BaNi<sub>2</sub>AsP in I4mm, tetragonal by r²SCAN → energy above the hull (EAH) 66 meV per atom, crystal binding energy relative to isolated atoms 4.33 eV per atom, N(E<sub>F</sub>) 0.69 per eV per atom, band-structure Sommerfeld coefficient γ<sub>band</sub> 8.15 mJ/(mol K²), mass density 6.24 g/cm3
Zr<sub>4</sub>AgAu in P4/mmm, tetragonal by r²SCAN → energy above the hull (EAH) 16 meV per atom, crystal binding energy relative to isolated atoms 5.12 eV per atom, N(E<sub>F</sub>) 0.47 per eV per atom, band-structure Sommerfeld coefficient γ<sub>band</sub> 6.60 mJ/(mol K²), mass density 8.73 g/cm3, E<sub>form</sub> (SOC) -0.285 eV per atom
La<sub>3</sub>Ni<sub>4</sub>Al<sub>4</sub> in I-43m, cubic by r²SCAN → energy above the hull (EAH) 72 meV per atom, crystal binding energy relative to isolated atoms 4.56 eV per atom, N(E<sub>F</sub>) 0.53 per eV per atom, band-structure Sommerfeld coefficient γ<sub>band</sub> 13.6 mJ/(mol K²), mass density 5.96 g/cm3
La<sub>3</sub>In<sub>3</sub>AlGe<sub>2</sub> in P-62m, hexagonal by r²SCAN → energy above the hull (EAH) 75 meV per atom, crystal binding energy relative to isolated atoms 4.05 eV per atom, N(E<sub>F</sub>) 0.38 per eV per atom, band-structure Sommerfeld coefficient γ<sub>band</sub> 8.01 mJ/(mol K²), mass density 6.76 g/cm3
thulium nickel borocarbide (TmNi2B2C) in I4/mmm by r²SCAN → energy above the hull (EAH) 0.0 meV per atom, N(E<sub>F</sub>) 0.55 per eV per atom, band-structure Sommerfeld coefficient γ<sub>band</sub> 7.74 mJ/(mol K²), mass density 8.44 g/cm3
LiHg<sub>2</sub>(NO<sub>3</sub>)<sub>2</sub> in C2/m, monoclinic by r²SCAN → energy above the hull (EAH) 99 meV per atom, crystal binding energy relative to isolated atoms 3.21 eV per atom, N(E<sub>F</sub>) 0.04 per eV per atom, band-structure Sommerfeld coefficient γ<sub>band</sub> 1.1 mJ/(mol K²), mass density 5.75 g/cm3, E<sub>form</sub> (SOC) -0.559 eV per atom
TaP<sub>2</sub> (tantalum diphosphide) in C2/m, monoclinic by r²SCAN → energy above the hull (EAH) 0.0 meV per atom, crystal binding energy relative to isolated atoms 5.66 eV per atom, N(E<sub>F</sub>) 0.05 per eV per atom, band-structure Sommerfeld coefficient γ<sub>band</sub> 0.33 mJ/(mol K²), mass density 8.44 g/cm3, E<sub>form</sub> (SOC) -0.751 eV per atom [lab value: density 8.521 g/cm³ (X-ray)]
CaScZrPt<sub>2</sub> in I-4m2, tetragonal by r²SCAN → energy above the hull (EAH) 53 meV per atom, crystal binding energy relative to isolated atoms 5.63 eV per atom, N(E<sub>F</sub>) 0.76 per eV per atom, band-structure Sommerfeld coefficient γ<sub>band</sub> 8.90 mJ/(mol K²), mass density 8.26 g/cm3, E<sub>form</sub> (SOC) -0.991 eV per atom
Co<sub>5</sub>NiPt<sub>2</sub> in Pbam, orthorhombic by r²SCAN → energy above the hull (EAH) 36 meV per atom, crystal binding energy relative to isolated atoms 5.04 eV per atom, N(E<sub>F</sub>) 0.86 per eV per atom, band-structure Sommerfeld coefficient γ<sub>band</sub> 16.24 mJ/(mol K²), mass density 12.77 g/cm3, E<sub>form</sub> (SOC) -0.077 eV per atom
Pd5AuSi in P4/mmm by r²SCAN → energy above the hull (EAH) 0.0 meV per atom, crystal binding energy relative to isolated atoms 4.47 eV per atom, N(E<sub>F</sub>) 0.34 per eV per atom, band-structure Sommerfeld coefficient γ<sub>band</sub> 5.60 mJ/(mol K²), mass density 11.65 g/cm3, E<sub>form</sub> (SOC) -0.385 eV per atom
CaTiAs<sub>2</sub> in R3m, rhombohedral by r²SCAN → energy above the hull (EAH) 65 meV per atom, crystal binding energy relative to isolated atoms 4.25 eV per atom, N(E<sub>F</sub>) 0.26 per eV per atom, band-structure Sommerfeld coefficient γ<sub>band</sub> 2.44 mJ/(mol K²), mass density 4.60 g/cm3
CrMnGaC in R3m, rhombohedral by r²SCAN → energy above the hull (EAH) 38 meV per atom, crystal binding energy relative to isolated atoms 4.39 eV per atom, N(E<sub>F</sub>) 0.29 per eV per atom, band-structure Sommerfeld coefficient γ<sub>band</sub> 2.76 mJ/(mol K²), mass density 6.87 g/cm3
AgNb4S8 in R3m by r2SCAN+rVV10 → energy above the hull (EAH) 8 meV per atom, crystal binding energy relative to isolated atoms 5.36 eV per atom, N(E<sub>F</sub>) 0.43 per eV per atom, band-structure Sommerfeld coefficient γ<sub>band</sub> 13.0 mJ/(mol K²), mass density 4.93 g/cm3
Sr<sub>2</sub>YPtO<sub>6</sub> in Fm-3m, cubic by r²SCAN → energy above the hull (EAH) 33 meV per atom, crystal binding energy relative to isolated atoms 5.49 eV per atom, N(E<sub>F</sub>) 0.38 per eV per atom, band-structure Sommerfeld coefficient γ<sub>band</sub> 8.9 mJ/(mol K²), mass density 6.60 g/cm3, E<sub>form</sub> (SOC) -2.473 eV per atom
ScPdAl<sub>2</sub> in Cmcm, orthorhombic by r²SCAN → energy above the hull (EAH) 0.0 meV per atom, crystal binding energy relative to isolated atoms 4.64 eV per atom, N(E<sub>F</sub>) 0.42 per eV per atom, band-structure Sommerfeld coefficient γ<sub>band</sub> 3.96 mJ/(mol K²), mass density 4.94 g/cm3
CrNi<sub>6</sub>Al in P4/mmm, tetragonal by r²SCAN → energy above the hull (EAH) 13 meV per atom, crystal binding energy relative to isolated atoms 4.57 eV per atom, N(E<sub>F</sub>) 0.89 per eV per atom, band-structure Sommerfeld coefficient γ<sub>band</sub> 16.72 mJ/(mol K²), mass density 8.19 g/cm3
LaRu2P2 in I4/mmm by r²SCAN → energy above the hull (EAH) 0.0 meV per atom, crystal binding energy relative to isolated atoms 5.81 eV per atom, N(E<sub>F</sub>) 0.54 per eV per atom, band-structure Sommerfeld coefficient γ<sub>band</sub> 6.35 mJ/(mol K²), mass density 7.53 g/cm3 [lab value: Sommerfeld coefficient 11.5 mJ/(mol K²) (by heat capacity, on single crystals)]
SrYAgSn in F-43m, cubic by r²SCAN → energy above the hull (EAH) 117 meV per atom, crystal binding energy relative to isolated atoms 3.53 eV per atom, N(E<sub>F</sub>) 0.39 per eV per atom, band-structure Sommerfeld coefficient γ<sub>band</sub> 3.72 mJ/(mol K²), mass density 6.01 g/cm3, E<sub>form</sub> (SOC) -0.524 eV per atom
Pt<sub>3</sub>CuAg<sub>2</sub> in P-3m1, trigonal by r²SCAN → energy above the hull (EAH) 4 meV per atom, crystal binding energy relative to isolated atoms 4.56 eV per atom, N(E<sub>F</sub>) 0.39 per eV per atom, band-structure Sommerfeld coefficient γ<sub>band</sub> 5.46 mJ/(mol K²), mass density 15.72 g/cm3, E<sub>form</sub> (SOC) -0.099 eV per atom
Pd<sub>2</sub>CuSn in Fm-3m, cubic by r²SCAN → energy above the hull (EAH) 11 meV per atom, crystal binding energy relative to isolated atoms 4.22 eV per atom, N(E<sub>F</sub>) 0.36 per eV per atom, band-structure Sommerfeld coefficient γ<sub>band</sub> 3.40 mJ/(mol K²), mass density 10.67 g/cm3, E<sub>form</sub> (SOC) -0.379 eV per atom [lab value: Pd2CuSn (cabriite, Pmmm): density 11.1 g/cm³]
La<sub>5</sub>Zn<sub>2</sub>In<sub>5</sub> in C2/m, monoclinic by r²SCAN → energy above the hull (EAH) 59 meV per atom, crystal binding energy relative to isolated atoms 3.45 eV per atom, N(E<sub>F</sub>) 0.45 per eV per atom, band-structure Sommerfeld coefficient γ<sub>band</sub> 12.8 mJ/(mol K²), mass density 6.84 g/cm3
MgTiAl<sub>2</sub> in P4/mmm, tetragonal by r²SCAN → energy above the hull (EAH) 83 meV per atom, crystal binding energy relative to isolated atoms 3.67 eV per atom, N(E<sub>F</sub>) 0.26 per eV per atom, band-structure Sommerfeld coefficient γ<sub>band</sub> 2.48 mJ/(mol K²), mass density 3.12 g/cm3
La<sub>5</sub>GaSn<sub>2</sub> in I4/mcm, tetragonal by r²SCAN → energy above the hull (EAH) 5 meV per atom, crystal binding energy relative to isolated atoms 4.37 eV per atom, N(E<sub>F</sub>) 0.79 per eV per atom, band-structure Sommerfeld coefficient γ<sub>band</sub> 14.88 mJ/(mol K²), mass density 6.38 g/cm3, E<sub>form</sub> (SOC) -0.744 eV per atom
YSc2Ir in Cmcm by r²SCAN → energy above the hull (EAH) 61 meV per atom, crystal binding energy relative to isolated atoms 5.44 eV per atom, N(E<sub>F</sub>) 1.15 per eV per atom, band-structure Sommerfeld coefficient γ<sub>band</sub> 10.80 mJ/(mol K²), mass density 6.64 g/cm3, E<sub>form</sub> (SOC) -0.609 eV per atom